According to r2SCAN meta-GGA, AgAuSn₄ [P2/m, No. 10] has a first-neighbor distance r(Au–Sn) of 2.87 Å and a first-neighbor distance r(Ag–Sn) of 2.89 Å. At the HSE06 hybrid DFT level, an In_{Zn} center (4-fold site) in Sr₃Pt₄Zn₄ [C2/m, No. 12] (1 out of 12) shows a DOS within ~0.4 eV of EF of 0.301 states/eV per atom. At the r2SCAN meta-GGA level, Mg5VO6 [R-3m] shows a maximum local magnetic moment of 2.09 μB, a magnetic polarization J of 0.00 T and a lowest energy among non-FM spin configurations, referenced to FM of -404 meV per magnetic atom. According to r2SCAN meta-GGA, CrN₂ [P-6m2, No. 187] has a bulk modulus K of 347 GPa. In experiments on CrN2 (P63/mmc), the bulk modulus is 286 GPa (in situ high-pressure X-ray diffraction).